Computed values

When BaBi₂O₄ (R3̄m) is calculated with r2SCAN+D3(BJ), the min. optical phonon freq. at Γ (imag. as negative) is 40.35 cm-1.

We ran HSE06 on CoSnO₂ (P6₃/mmc) (lattice fixed to that of CrSnO₂) and found that its min. optical phonon freq. at Γ (imag. as negative) is 45.60 cm-1.

When Pd5Al3 (Cmmm) is calculated with PBEsol, the min. optical phonon freq. at Γ (imag. as negative) is 79.10 cm-1, the e-ph coupling constant is 0.326 and the conduction-electron mean free path at 300 K is 10.53 nm.

We ran r2SCAN on RaAuSeF (P4/nmm) and found that its min. optical phonon freq. at Γ (imag. as negative) is -65.03 cm-1.

When Ca₂Mg₃Pd₂ (C2/m) ((001) in-plane biaxial strain of +1%) is calculated with r2SCAN, the min. optical phonon freq. at Γ (imag. as negative) is 75.60 cm-1.

We ran r2SCAN on KLuTe2 (R-3m) and found that its min. optical phonon freq. at Γ (imag. as negative) is 87.35 cm-1.

We ran r2SCAN on YMg₂SbO₆ (R3) (lattice fixed to that of YCd₂SbO₆) and found that its min. optical phonon freq. at Γ (imag. as negative) is 141.9 cm-1, its average high-frequency dielectric constant is 3.641, its n_avg (long-wavelength limit, mean over directions) is 1.908 and its optical birefringence (extraordinary minus ordinary) is -0.039.

When Ti₃PbB (Pm3̄m) (lattice fixed to that of Ti₃GaB) is calculated with r2SCAN, the min. optical phonon freq. at Γ (imag. as negative) is 149.9 cm-1.

We ran MACE-MPA-0 (machine-learned potential) on Pd₃CuIn₂ (P4/mmm) and found that its min. optical phonon freq. at Γ (imag. as negative) is 71.27 cm-1.

We ran HSE06 on SrMg₂TeO₆ (R3̄) and found that its min. optical phonon freq. at Γ (imag. as negative) is 106.1 cm-1.

When epsilon-InSe (P-6m2) (at 6 GPa) is calculated with rev-vdW-DF2, the min. optical phonon freq. at Γ (imag. as negative) is 27.79 cm-1 and the lattice thermal conductivity parallel to c (300 K) is 4.547 W/m·K. As measured, InSe (R3m) at ambient pressure has a thermal conductivity of 0.76 W/(m K) (along c, 295 K, time-domain thermoreflectance).

When LaInF₆ (Fm3̄m) is calculated with PBEsol, the min. optical phonon freq. at Γ (imag. as negative) is 20.98 cm-1, the average high-frequency dielectric constant is 2.077, the n_avg (long-wavelength limit, mean over directions) is 1.441 and the optical birefringence (extraordinary minus ordinary) is 0.000.

We ran PBEsol on In₃AlSbN₃ (Pmm2) and found that its min. optical phonon freq. at Γ (imag. as negative) is 68.43 cm-1.

We ran SevenNet-l3i5 (machine-learned potential) on La2Pt4ZnAg3 (C222) and found that its min. optical phonon freq. at Γ (imag. as negative) is 26.43 cm-1.

We ran PBEsol on magnesium germanium nitride (MgGeN₂) (R3m) and found that its min. optical phonon freq. at Γ (imag. as negative) is 150.8 cm-1, its average lattice thermal conductivity at 300 K is 48.47 W/m·K, its lattice thermal conductivity κ_⊥ (normal to c) at 300 K is 55.13 W/m·K, its lattice thermal conductivity parallel to c (300 K) is 35.16 W/m·K and its Tr(κ_L)/3 at 300 K with zero isotopic mass variance is 54.65 W/m·K.

We ran PBEsol on scheelite-type barium tungsten oxide (I4₁/a) ((001) in-plane biaxial strain of +3%) and found that its min. optical phonon freq. at Γ (imag. as negative) is 65.80 cm-1, its average high-frequency dielectric constant is 3.492, its n_avg (long-wavelength limit, mean over directions) is 1.869 and its optical birefringence (extraordinary minus ordinary) is 0.002. When unstrained BaWO4 (tetragonal, I41/a) is measured, the refractive index is 1.84 (at 1064 nm).